r2SCAN+rVV10 gives AsP3 (Pm) (at 600 K) a median free path ℓ of the phonons that carry heat of 8.3 nm, a median phonon group velocity (heat-carrying modes) of 2.9 km s⁻¹ and a median lifetime of heat-carrying phonons of 2.8 ps.
PBEsol predicts that ThFe2Si2 (I4/mmm) has a cell length a of 4.001 Å, a cell parameter along the c axis of 9.514 Å, a crystallographic density Dx of 8.723 g/cm3, an average nearest-neighbor distance of 2.434 Å and a smallest interatomic separation of 2.266 Å. In the lab, it shows a = 4.038, c = 9.82 Å (diffraction).
r2SCAN+U predicts that CoP2O7 (P21) has a ΔEf of -1.88 eV atom⁻¹.
r2SCAN+U gives Na5Fe3F14 (P2_1/c) a bandgap pressure coefficient αP of -16.5 meV/GPa, a computed volumetric deformation potential of the energy gap of 0.72 eV, a computed aV (lowest direct gap) of 0.72 eV, a logarithmic derivative of the magnetic moment with respect to volume of 0.00 and a bulk modulus under hydrostatic loading of 43.5 GPa.
r2SCAN+rVV10 and r2SCAN gives ZnGa2TeSe3 (P1) a k²_max (thickness-shear mode) of 0.3 %, a highest transverse thin-film piezoelectric coefficient e31,f of 0.10 C/m² and an energy-harvesting figure of merit FOM_max of 0.1 GPa.
HSE06 predicts that SrMgGe (Pnma) has a computed direct gap Eg^dir of 0.41 eV, a computed SOC-corrected band gap of 0.35 eV and a computed smallest direct gap including spin–orbit coupling (SOC) of 0.35 eV.
Boltzmann equation in PET-OMat, on a structure that the potential relaxed and DFT didn't predicts that TiV2O4 (Fd-3m) (temperature: 300) (remark: without scattering by spins) has a lattice thermal conductivity along the b axis at room temperature from the Boltzmann transport equation with a machine-learning potential of 26.57 W/(m K) and a c-axis lattice thermal conductivity at room temperature from the Boltzmann transport equation with a machine-learned potential of 26.57 W/(m K).
rev-vdW-DF2 gives Mg5PdSn (P4/mmm) an atomic volume of 22.1 Å³/atom.
r2SCAN predicts that Nb6WIn (Pm-3) has a B0 of 186 GPa.
r2SCAN gives HfTi5Ru6 (Immm) an unscreened free-electron (Drude) plasma energy of 3.96 eV, a minimum unscreened plasma energy over polarizations of 3.79 eV, an energy of the lowest plasmon mode of 10.63 eV, a solar absorptance αs (opaque) of 44 %, a visible light transmittance of a 10 nm film of 11 % and a spectral width of the indefinite-permittivity range of 0.00 eV.
r2SCAN gives the (20-1) face of Ba2Ag(PO4)2 (C2/m) (top layer Ba, then O, from the bulk band edges) a surface EA of 3.61 eV.
r2SCAN+U gives BiMnO3 (Cc) a spontaneous magnetization of 0.75 T and a degree of spin polarisation at the Fermi energy of 100 %. Measurements on BiMnO3 (monoclinic distorted perovskite, C2/c) find a saturation moment per atom of 0.784 μB (magnetization).
HSE06 gives SbO2F (Pnna) a computed energy gap of 3.52 eV.
HSE12s gives Hf5Os4Co (P4/mmm) a computed energy gap of 0.00 eV.
r2SCAN+U gives Sr4CoO6 (R-3c) an avg. Bader charge (Sr) of 1.56 e, an avg. Bader charge (Co) of 1.57 e and an avg. Bader charge (O) of -1.30 e.
HSE06 predicts that A15 Zr3Au has an atomic volume of 20.9 Å³/atom. In the lab, it shows a volume of 20.64 Å³/atom (diffraction).
r2SCAN gives BaMgAu2In (I-4m2) a small-sphere absorption in water over the 400–700 nm range of 26 μm²/μm³ and a small-sphere absorption in water over the 700–1350 nm range of 4.9 μm²/μm³.
HISS gives KLi2F3 (Immm) (-1.6% biaxial strain in the (010) plane) a frequency of the lowest Γ-point optical mode (negative values denote imaginary frequencies) of 118.9 1/cm.
r2SCAN+U predicts that Fe2O(PO4) (I4_1/amd) has a maximal altermagnetic spin-splitting energy of 0.66 eV, an average AM spin splitting of 0.236 eV and an energy of the lowest non-altermagnetic order relative to the lowest altermagnetic order of 12.9 meV per magnetic atom.
r2SCAN predicts that the (10-11) surface of Cs3(B12H12)Br (R-3m) (ending in half a plane of Cs2Br over H, from the bulk band edges) has a surface EA of 0.40 eV.
HSE06 predicts that Ag2CuAsO4 (P1) has a computed energy gap of 1.09 eV.
HSE06 predicts that KCaNiCl6 (C2) has a computed energy gap of 1.59 eV.
r2SCAN with HSE06 band edges gives F on O's site in La2W2O9 (P-1) (site 2i at 0.23 0.82 0.09, in the growth that favours it most) (remark: further charges may be stable) a defect formation energy ΔHD,q (q = +1, EF = EV) of -2.93 eV and a defect formation energy ΔHD,q (q = 0, EF = EV) of 0.65 eV.
r2SCAN+rVV10 predicts that non-crystalline La22.6Zr15O59.3N3.1 (remark: a learned potential made the glass) has a harmonic cV at 100 K of 0.174 kJ/(kg K), a harmonic cV at 150 K of 0.252 kJ/(kg K), a harmonic cV at 200 K of 0.307 kJ/(kg K), a harmonic cV at 250 K of 0.345 kJ/(kg K), a harmonic cV at room temperature of 0.371 kJ/(kg K) and a harmonic cV at 400 K of 0.402 kJ/(kg K).